Simulation summary

VCo2Zn in P4/mmm | r2SCAN | energy above the convex hull 42 meV/atom | cohesive energy 4.01 eV atom⁻¹ | density of states at the Fermi level 0.61 per eV per atom | unenhanced Sommerfeld coefficient γ 5.72 mJ/(mol K²) | density ρ 8.24 g/cm³
LaZnPO in P4/nmm | r2SCAN | Cv (T = 50 K) 23.2 J/(mol K) | Cv (T = 100 K) 51.6 J/(mol K) | Cv (T = 200 K) 79.2 J/(mol K) | Cv (T = 298 K) 89.2 J/(mol K) | Cv (T = 600 K) 96.8 J/(mol K) | Cv (T = 1000 K) 98.8 J/(mol K)
YVCo3 in Pmmn | PET-OMat, harmonic, at constant volume, on a structure that the potential relaxed and DFT didn't | harmonic vibrational heat capacity at T = 298 K using a machine-learning force field (MLFF) 117.0 J/(mol K)
Ru2Rh2Co in R3m | PBEsol+DMFT | electronic specific heat coefficient 26.435 mJ/(mol K²)
LaIrAsO in P4/nmm | r2SCAN | energy above the convex hull 0.0 meV/atom | cohesive energy 6.24 eV atom⁻¹ | density of states at the Fermi level 0.28 per eV per atom | unenhanced Sommerfeld coefficient γ 2.68 mJ/(mol K²) | density ρ 9.65 g/cm³ | spin-orbit-corrected formation energy per atom -2.039 eV atom⁻¹
In2Ta3Te6 in R32 | r2SCAN+rVV10 | energy above the convex hull 94 meV/atom | cohesive energy 4.44 eV atom⁻¹ | density of states at the Fermi level 0.37 per eV per atom | unenhanced Sommerfeld coefficient γ 9.5 mJ/(mol K²) | density ρ 8.24 g/cm³ | spin-orbit-corrected formation energy per atom -0.312 eV atom⁻¹
ScMgPtGa in F-43m | r2SCAN | energy above the convex hull 84 meV/atom | cohesive energy 4.38 eV atom⁻¹ | density of states at the Fermi level 0.45 per eV per atom | unenhanced Sommerfeld coefficient γ 4.24 mJ/(mol K²) | density ρ 8.06 g/cm³ | spin-orbit-corrected formation energy per atom -0.803 eV atom⁻¹
HfZr2Ni3PdAs4 in Pm | r2SCAN | energy above the convex hull 38 meV/atom | cohesive energy 5.14 eV atom⁻¹ | density of states at the Fermi level 0.14 per eV per atom | unenhanced Sommerfeld coefficient γ 3.5 mJ/(mol K²) | density ρ 8.54 g/cm³ | spin-orbit-corrected formation energy per atom -0.844 eV atom⁻¹
Li4Zn3In in P-4m2 | r2SCAN, harmonic | DFT (r2SCAN) vibrational entropy at T = 298 K 241.6 J/(mol K) | maximum Γ-point phonon frequency ω_max (r²SCAN, no non-analytic term correction) 409 cm^-1 | r2SCAN most negative phonon frequency (0 if no imaginary modes) 0 cm^-1 | lowest Γ-point optical phonon frequency (r2SCAN, negative if imaginary) 70 cm^-1 | mean phonon wavenumber at the r²SCAN level 212 cm^-1 | r2SCAN zero-point vibrational energy 39.5 meV/atom
RhPt4Al5 in P4/m, (110) slab, 4.8 Å slab | PBEsol+DMFT | electronic specific heat coefficient 10.57 mJ/(mol K²)
LaBrCl in Cmcm | r2SCAN+rVV10 | energy above the convex hull 42 meV/atom | cohesive energy 4.62 eV atom⁻¹ | density of states at the Fermi level 0.30 per eV per atom | unenhanced Sommerfeld coefficient γ 2.13 mJ/(mol K²) | density ρ 5.13 g/cm³
ilmenite MgTiO3 | PBEsol | average linear thermal expansion coefficient at 300 K 8.113 ppm/°C | mean Gruneisen parameter ⟨γ⟩ (300 K) 1.385 | isobaric heat capacity Cp at T = 300 K 93.10 J/(mol K) | entropy S at T = 298.15 K 75.50 J/(mol K) [measured: linear thermal expansion coefficient 9.2 10⁻⁶/K (313 to 673 K, commercial dielectric ceramic grade), heat capacity 91.19 J/(mol K) (298 K), standard entropy 74.65 J/(mol K) (298.15 K, adiabatic calorimetry)]
Y4Ge2N in I4/mmm | r2SCAN | energy above the convex hull 100 meV/atom | cohesive energy 5.30 eV atom⁻¹ | density of states at the Fermi level 0.70 per eV per atom | unenhanced Sommerfeld coefficient γ 11.55 mJ/(mol K²) | density ρ 5.35 g/cm³
Sr2Pd3Al4Ge in P-4m2 | r2SCAN | energy above the convex hull 114 meV/atom | cohesive energy 4.09 eV atom⁻¹ | density of states at the Fermi level 0.51 per eV per atom | unenhanced Sommerfeld coefficient γ 11.9 mJ/(mol K²) | density ρ 5.53 g/cm³
YMn2Zn in R3m | PBEsol+DMFT | electronic specific heat coefficient 13.024 mJ/(mol K²)
SrCaCo in C2/m | r2SCAN+rVV10 | energy above the convex hull 164 meV/atom | cohesive energy 2.89 eV atom⁻¹ | density of states at the Fermi level 0.55 per eV per atom | unenhanced Sommerfeld coefficient γ 3.93 mJ/(mol K²) | density ρ 3.04 g/cm³
Y2Cu4Ge3Si in P-4m2 | r2SCAN | energy above the convex hull 61 meV/atom | cohesive energy 4.52 eV atom⁻¹ | density of states at the Fermi level 0.33 per eV per atom | unenhanced Sommerfeld coefficient γ 7.8 mJ/(mol K²) | density ρ 6.84 g/cm³
Zr2RhGe2 in P4/mbm | r2SCAN | energy above the convex hull 47 meV/atom | cohesive energy 5.82 eV atom⁻¹ | density of states at the Fermi level 0.50 per eV per atom | unenhanced Sommerfeld coefficient γ 5.95 mJ/(mol K²) | density ρ 8.16 g/cm³
Y3Ir2NiAl3 in P-62m | PBEsol+DMFT | electronic specific heat coefficient 13.914 mJ/(mol K²)
BTe in R-3m | r2SCAN+rVV10 | Cv (T = 50 K) 10.0 J/(mol K) | Cv (T = 100 K) 20.0 J/(mol K) | Cv (T = 200 K) 31.2 J/(mol K) | Cv (T = 298 K) 38.0 J/(mol K) | Cv (T = 600 K) 45.8 J/(mol K) | Cv (T = 1000 K) 48.4 J/(mol K)
CsCl-type FeSi, under biaxial strain of +2% in the (110) plane | PBEsol+DMFT | electronic specific heat coefficient 1.658 mJ/(mol K²) [measured: FeSi (cubic, P213): Sommerfeld coefficient 5.1 mJ/(mol K²) (linear term below 0.1 K, from defect-induced carriers)]
NiCoAsO6 in P-31c | r2SCAN | energy above the convex hull 60 meV/atom | cohesive energy 4.37 eV atom⁻¹ | density of states at the Fermi level 0.50 per eV per atom | unenhanced Sommerfeld coefficient γ 10.71 mJ/(mol K²) | density ρ 5.75 g/cm³
amorphous Ge45As17Se38 | r2SCAN+rVV10 (remark: a learned potential made the glass) | vibrational entropy S_vib at 300 K 4.63 k_B per atom | zero point energy EZP 28.0 meV/atom
HfNb2Pt in P42/mmc | PBEsol+DMFT | electronic specific heat coefficient 6.368 mJ/(mol K²)